With RPA+ on r2SCAN's orbitals, we obtain for diffusion of interstitial silver in corundum alumina (q=+2, unpaired electrons: 1) (remark: this method missed its lab check) an E_mig for diffusion in three dimensions of 2.13 eV.
Calculations on GeAsSe(001) covered by KLaO2(10-14) with r2SCAN+rVV10 yield an interfacial work of separation of 0.358 J m-2, a shortest interatomic distance across the interface of 3.29 Å and an interface dipole (ID) of -0.699 eV.
With r2SCAN, we obtain for FeB-type YPt (Pnma) a root-mean-square displacement of Y along one axis at 298 K of 0.084 Å and a root-mean-square displacement of Pt along one axis at 298 K of 0.089 Å.
With r2SCAN+rVV10, we obtain for BSe (R3m) an exfoliation energy (E_exf) of 17.2 meV/Å², a per-atom exfoliation energy of 39 meV per atom, a single-layer ionisation potential of 5.89 eV and a single-layer electron affinity of 2.92 eV.
With HSE06 with spin–orbit coupling, we obtain for mobile electrons in strontium hydride chloride (P4/nmm) a maximum S²σ/τ at 300 K of 3.2 ×10¹⁰ W/(m K² s), a maximum S²σ/τ at 600 K of 8.8 ×10¹⁰ W/(m K² s) and a maximum S²σ/τ at 900 K of 17 ×10¹⁰ W/(m K² s).
Calculations on Co2ZnSn (Fm-3m) (+2.4% (110) biaxial strain, out-of-plane dimension fixed) with PET-OMat-S (machine-learned potential) yield a minimum optical phonon frequency ω_min at the Γ point (imaginary modes negative) of 140.6 cm-1.
Calculations on RhRuO4 (Cmmm) with r2SCAN yield a heat of formation of -1.10 eV/atom.
With r2SCAN, we obtain for Mn3Ru5OsSn3 (P3m1) a volumetric mass density of 11.25 g/cc, an E_coh per atom of 5.08 eV/atom and a N(EF) of 0.591 per eV per atom.
Calculations on La3MnFe8 (R3m) with r2SCAN yield a calculated bandgap of 0.00 eV.
With HSE06 with spin–orbit coupling, we obtain for p-type carriers in SrSb2F12 (P-1) (remark: The holes are so heavy that they may hop rather than move in bands, which the calculation assumes) a maximum S²σ/τ at 300 K of 6.2 ×10¹⁰ W/(m K² s) and a maximum S²σ/τ at 600 K of 7.2 ×10¹⁰ W/(m K² s).
Calculations on Ir4InSb12 (Im-3) with r2SCAN yield an Ir 5d partial density of states at the Fermi level per eV per Ir atom of 0.29, an In 5s partial density of states at the Fermi level per eV per In atom of 0.025, an In 5p partial density of states at the Fermi level per eV per In atom of 1.24, a Sb 5s partial density of states at the Fermi level per eV per Sb atom of 0.074 and a Sb 5p partial density of states at the Fermi level per eV per Sb atom of 0.20.
With r2SCAN, we obtain for EuBi3V4O16 (P-4m2) an E_hull of 5 meV per atom, an E_coh per atom of 5.38 eV/atom, a volumetric mass density of 6.03 g/cc and a formation energy E_f calculated with spin–orbit coupling (SOC) of -2.260 eV/atom.
With r2SCAN, we obtain for YRh2PdGa4 (R-3m) a L* value of 76, a redness (a*) of 2, a colour coordinate b* of 7 and a C*ab of 7.
Calculations on MgZnSeS (R3m) with r2SCAN yield a root-mean-square displacement of Mg along one axis at 0 K of 0.060 Å, a root-mean-square displacement of Zn along one axis at 0 K of 0.049 Å, a root-mean-square displacement of Se along one axis at 0 K of 0.043 Å and a root-mean-square displacement of S along one axis at 0 K of 0.053 Å.
Calculations on Ag2MnAsS4 (I-4) with r2SCAN yield a logarithmic derivative of the magnetic moment with respect to volume of 0.42 and an inverse volume compressibility of 57.3 GPa.
Calculations on Ho5NiSb2 (Pnma) with r2SCAN+rVV10 yield an average QTAIM charge of Ho of 1.24 e, an average QTAIM charge of Ni of -2.34 e and an average QTAIM charge of Sb of -1.94 e.
With r2SCAN, we obtain for Mg5Ir6Sn (Cmmm) a volume-normalised absorption cross-section of a small spherical particle in water over 400–700 nm of 22 μm²/μm³ and a volume-normalised absorption cross-section of a small spherical particle in water over 700–1350 nm of 7.9 μm²/μm³.
With r2SCAN, we obtain for Y3Ni4Zn2 (Amm2) a closest Ni–Ni contact distance of 2.44 Å, a shortest Ni–Zn bond length of 2.49 Å and a shortest Y–Ni bond length of 2.77 Å.
Calculations on dicalcium nitride (R-3m) with PET-OMAD-S (machine-learned potential) (remark: doubtful: it includes the strain energy of another functional's geometry) yield a heat of formation of -0.86 eV/atom.
Calculations on Zr2SiAsTe2 (P-4m2) with r2SCAN+rVV10 yield a L* value of 71, a redness (a*) of 0.00, a colour coordinate b* of -3 and a C*ab of 3.
With r2SCAN, we obtain for Ta4C3 (R3m) a phonon energy at which the cumulative resistivity at 77 K reaches 50% of its total of 16 meV.
Calculations on CsC2O2 (C2/m) with N12-SX yield a calculated minimum direct band gap of 4.357 eV.
Calculations on C2H10Cl4N2Zn (P212121) with r2SCAN+rVV10 yield a V/N of 12.1 Å^3/atom. In experiments on C2H10Cl4N2Zn (P212121), the volume is 12.64 Å³/atom (298 K, diffraction).
With r2SCAN+rVV10, we obtain for W2MoTe6 (P3m1) a volumetric mass density of 8.54 g/cc.